MS2 gives β-AlPt a heat of formation of -0.96 eV per atom. In experiments on AlPt (P213), the formation enthalpy is -199.9 kJ/mol, or -1.036 eV/atom (quoted from the de Boer and Pretorius compilations).
HSE06 with r2SCAN's spin-orbit shift gives the MgI2/GeI2 vdW heterojunction a calculated energy gap of GeI2 of 2.66 eV and a calculated energy gap of MgI2 of 4.25 eV.
DFT-r2SCAN predicts that Ca5FO12P3 (P63/m, No. 176) has an energy separation to the next conduction band at the CBM of 0.65 eV, a smallest energy separation to the next band among states near the valence band maximum of 0.00 eV, a hole effective mass in the lightest direction of 6.94 m0, a hole effective mass in the heaviest direction of 15.54 m0, a splitting between the spin-up and spin-down valence band maxima of 0.00 eV and a separation ΔE between the top valence band and the next lower band at the hole band edge of 0.08 eV.
DFT-r2SCAN predicts that LiO6ReSr2 (I4/m, No. 87) has a frequency of the strongest IR mode of 301 1/cm, an integrated IR intensity (strongest peak) of 3347 km/mol, a total integrated IR intensity of 8988 km/mol and a highest longitudinal-optic (LO) polar mode frequency of 763 1/cm.
DFT-HSE06 predicts that CoBO3 (R-3c) has a calculated VBM–CBM gap of 3.25 eV.
DFT-r2SCAN predicts that Pb4P6N12S (I-43m) has a C11 of 219 GPa, a C12 of 123 GPa and a C44 of 76.5 GPa.
DFT-r2SCAN predicts that CoIr2Mo (Cmcm, No. 63) has an absolute local spin moment on Co including SOC of 1.59 μ_B.
DFT-r2SCAN predicts that MnNi5Zn6 (Immm, No. 71) has a shear modulus G of 60.1 GPa, a modulus of elasticity of 159 GPa, a Poisson's ratio (μ) of 0.33, a density of 8.57 g/cc, an incompressibility K of 153 GPa and an elastic anisotropy index Aᵁ of 3.4.
DFT-HSE06 predicts that ZrAuAl (P-6m2) has a volume per atom of 18.4 Å³ per atom.
r2SCAN+rVV10 predicts that a random mixed crystal of Pd0.267Hg0.733Se (F-43m, No. 216) (remark: The cell didn't keep the structure that is given, since its atoms moved up to 1.4 Å from their sites and it was strained by 11%, so its values are those of a distorted form) has a mixing energy per atom (ΔE_mix) of 28.3 meV per atom, an interaction parameter Ω of 0.289 eV per shared site, a net magnetic spin moment μ_spin of 0.00 Bohr magnetons per atom, a density of 8.32 g/cc and a relative volume deviation from Vegard's law of -4.7 %.
DFT-r2SCAN gives YV6Sn4Ge2 (P6/mmm) an abs. cross section per particle volume (small sphere in water, 400–700 nm) of 12 μm²/μm³ and an abs. cross section per particle volume (small sphere in water, 700–1350 nm) of 4.4 μm²/μm³.
r2SCAN+rVV10 with HSE06 band edges predicts that orthorhombic BaTiO3(100) on top of Cu2CdGeTe4(001) has a valence band discontinuity ΔEv (positive if higher in BaTiO3) of -2.95 eV and a conduction band discontinuity ΔEc (positive if higher in BaTiO3) of 0.04 eV.
r2SCAN+rVV10 predicts that LaAuSb (P63/mmc) has an a-axis CTE at 300 K of 10.7 ppm/°C, a b-axis CTE at 300 K of 10.7 ppm/°C and a coefficient of thermal expansion (CTE) in the c direction at 300 K of 17.0 ppm/°C.
r2SCAN+U predicts that AsCNaO7V (P21, No. 4) has a calculated smallest direct gap of 1.72 eV.
DFT-r2SCAN predicts that Ba3Y2MoO9 (P-3m1) has an effective mass of electrons of 1.40 m0.
r2SCAN+rVV10 predicts that amorphous germanium-silicon-tellurium-selenium (16 at.% Ge, 44 at.% Si, 14 at.% Te and 26 at.% Se) (remark: a learned potential made the glass) has a harmonic specific heat at 500 K of 0.382 J/(g K) and a harmonic specific heat at 600 K of 0.387 J/(g K).